Simulation summary

Q: What does VASP (PBEsol) give for Cu2O, doped with 10^18 cm⁻³ N, grown at 1100 °C with anion share 1 and 10^−2 bar of hydrogen, annealed at 400 °C (remark: hydrogen from H2 or its compound with the anion, whichever gives it the lower chemical potential)?
A: The acceptor ionisation energy is 0.145 eV and the thermodynamic supersaturation is 0.376 eV.

Task: estimate the DFT (r2SCAN) result for RuReMoB [#38].
Answer: bulk elastic modulus 340 GPa

Task: estimate the r2SCAN+rVV10 fit to orders, mean field result for Mn2KPSe [#107] (transition: Néel).
Answer: mean-field T_N from exchange constants fitted to magnetic orderings 1583 K

Task: estimate the DFT (PBEsol) result for CuAu-ordered GaAs0.5P0.5.
Answer: crystal density 4.769 g/cm3, ⟨dNN⟩ 2.389 angstrom, lattice constant a 3.923 angstrom, lattice parameter c 5.550 angstrom and mean distance d_avg of the 4 nearest atoms from the P site 2.374 angstrom

Q: What does DFT (r2SCAN) give for niobium dioxide [#14]?
A: The magnetic moment per atom is 0.0 Bohr magnetons per atom.

Task: estimate the r2SCAN+rVV10 result for Ba3AsN [#176].
Answer: crystal density 5.53 g/cm3, energy relative to competing phases -64 meV atom⁻¹ and cohesive energy per atom 3.98 eV/atom

Task: estimate the at 0 K, r2SCAN result for silver thiophosphate [#8].
Answer: max. clamped EO coefficient rij 4.10 pm/V, maximum clamped electro-optic figure of merit n³r 65.8 pm/V and largest clamped electro-optic figure of merit n³r/ε with ε along the field 7.08 pm/V

Q: What does rSCAN give for SnGeSSe [#160]?
A: The average volume per atom is 25 Å^3/atom.

Task: estimate the DFT (r2SCAN) result for TcIrF8 [#15].
Answer: formation energy -1.9 eV/atom

Task: estimate the the free ion's multiplets result for SmAl2Ge2 [P-3m1].
Answer: effective paramagnetic moment μ_eff of the isolated f-electron ion at 300 K 1.6 μ_B

Q: What does isotropic Eliashberg theory in PBEsol give for MgRu2Si [Fm-3m]?
A: The isotropic Migdal–Eliashberg critical temperature is 0.4 K.

Q: What does DFT (PBEsol) give for zinc-blende indium phosphide?
A: The lattice constant a is 5.878 angstrom, the crystal density is 4.769 g/cm3, the ⟨dNN⟩ is 2.545 angstrom and the average distance d_avg from In to the 4 nearest atoms is 2.545 angstrom.
Experimentally, InP (F-43m) has a = 5.869 Å (zincblende, table headed low temperature) and a density of 4810 kg/m³, or 4.81 g/cm³ (zincblende, 298 K).

Q: What does DFT (PBE) give for HgRb2O2 [#139]?
A: The computed band gap is 2.1 eV.

Q: What does r2SCAN+rVV10 give for Au2La [#74]?
A: The crystal density is 12.53 g/cm3, the cohesive energy per atom is 4.81 eV/atom and the electronic density of states at the Fermi level N(EF) is 0.77 per eV per atom.

Task: estimate the DFT (r2SCAN) result for Sc3PtAu2In3 [P-62m] (no spin).
Answer: average volume per atom 20 Å^3/atom

Q: What does DFT (r2SCAN) give for B2 RhY [#221] (wavelength: 1550, thickness: 10)?
A: The b* (yellowness/blueness) is 15, the chroma C* is 17, the solar absorptance of a flat surface is 40 %, the luminous transmittance in daylight (10 nm film) is 48 %, the bandwidth of hyperbolic dispersion is 0.00 eV and the polarization-dependent reflectance difference (1550 nm) is 0 points.

Q: What does hybrid DFT (HSE06) give for BeNF7 [#160]?
A: The computed Eg^dir is 5.69 eV.

Task: estimate the DFT (PBE) result for cubic gallium arsenide.
Answer: computed smallest direct gap 0.483 eV
Experiment gives it a band gap of 1.43 eV (sphalerite, at Γ).

Q: What does DFT (r2SCAN) give for a sheet of r-BN [R3m] (2 layers)?
A: The computed smallest direct gap is 5.188 eV.
Experimentally, BN (hexagonal (layered), P63/mmc) has a smallest direct gap of 6.42 eV (film, 300 K, photocurrent excitation spectroscopy).

Task: estimate the DFT (PBE) result for lime (calcium oxide) (+0.8% uniaxial strain parallel to [111]).
Answer: directional harmonic mean hole mass ⟨1/mh*⟩⁻¹ 0.867 m₀, strain energy Es 0.483 meV atom⁻¹ and axial stress under uniaxial loading (tensile positive) 1.473 GPa

Q: What does r2SCAN+rVV10 give for IrVO4 [P21]?
A: The computed band gap is 0.4 eV.

Q: What does DFT (PBEsol) give for ordered Ge0.5Si0.5C [#115] (-0.5% uniaxial strain parallel to [001])?
A: The speed of sound (longitudinal, polycrystalline) is 9.575 km/s, the transverse sound velocity vt of the polycrystalline aggregate is 5.982 km/s and the θD from the mean sound velocity is 880.8 K.

Task: estimate the GFN1-xTB (tight binding) result for cubic boron arsenide (-0.75% uniaxial strain parallel to [110]).
Answer: strain energy Es 0.732 meV atom⁻¹ and axial stress under uniaxial loading (tensile positive) -2.409 GPa

Q: What does DFT (r2SCAN) give for Cs7Ba2Ni [C2/m] (no spin)?
A: The crystal density is 2.20 g/cm3, the cohesive energy per atom is 1.28 eV/atom and the electronic density of states at the Fermi level N(EF) is 1.173 per eV per atom.

Task: estimate the DFT (r2SCAN) result for In37ZnCdRh5 [#75] (wavelength: 633, thickness: 10).
Answer: b* (yellowness/blueness) 0.00, chroma C* 0.00, solar absorptance of a flat surface 26 %, luminous transmittance in daylight (10 nm film) 17 %, bandwidth of hyperbolic dispersion 0.00 eV and polarization-dependent reflectance difference (633 nm) 0 points

Task: estimate the rev-vdW-DF2 result for a sheet of Cr2Se2Te (two layers, turned 180°, Te over Se).
Answer: largest local spin magnetic moment μ_spin 2.992 μ_B

Task: estimate the DFT (PBE) result for rock-salt SrTe [Fm-3m].
Answer: average volume per atom 38 Å^3/atom

Task: estimate the r2SCAN+rVV10 result for AuRbI3 [#12].
Answer: magnetic moment per atom 0.0 Bohr magnetons per atom

Q: What does DFT (PBEsol) give for B2 ZnY [#221] (+3% strain along [001], no Poisson relaxation)?
A: The density of states within about 0.2 eV of the Fermi energy is 1.145 states/eV per atom, the average Fermi velocity is 2.902 10⁵ m/s, the direction-averaged Drude plasma frequency is 4.052 eV, the Drude plasma frequency for light polarized in the basal plane is 3.884 eV, the ħω_p,c is 4.370 eV and the bulk resistivity × MFP, directional mean is 11.21 10⁻¹⁶ Ω m².

Task: estimate the DFT (r2SCAN) result for InZnNaTe3 [#9] (temperature: 300).
Answer: maximum directional lattice thermal conductivity at 300 K from the Boltzmann transport equation with r2SCAN 1.05 W m-1 K-1, isotopically pure average lattice thermal conductivity at 300 K (r2SCAN, BTE) 0.98 W m-1 K-1, 4-phonon to total scattering rate ratio for heat-carrying modes (phonon BTE, r2SCAN, 300 K) 26 % and Λ50 at 300 K (phonon BTE, r2SCAN) 23.1 nm

Task: estimate the r2SCAN+rVV10 result for SnNb2Sb3 [#8].
Answer: computed band gap 0.0 eV

Task: estimate the GFN1-xTB (tight binding) result for AlGa2P3 [#119].
Answer: average volume per atom 22 Å^3/atom